First-principles data

Task: estimate the DFT-r2SCAN result for CaZrSb (P4/nmm, #129).
Answer: bulk modulus 64 GPa

Q: What does r2SCAN+U give for zircon-type cerium vanadate?
A: The bulk modulus is 114 GPa.
Experimentally, CeVO4 (I41/amd) has a bulk modulus of 125 GPa (zircon, powder, 300 K, high-pressure synchrotron XRD).

Q: What does r2SCAN+U+rVV10 give for NiCo5O12 (P-1, #2)?
A: The bulk modulus is 81 GPa.

Q: What does rev-vdW-DF2 give for SnZnS2 (R3m)?
A: The bulk modulus is 27 GPa.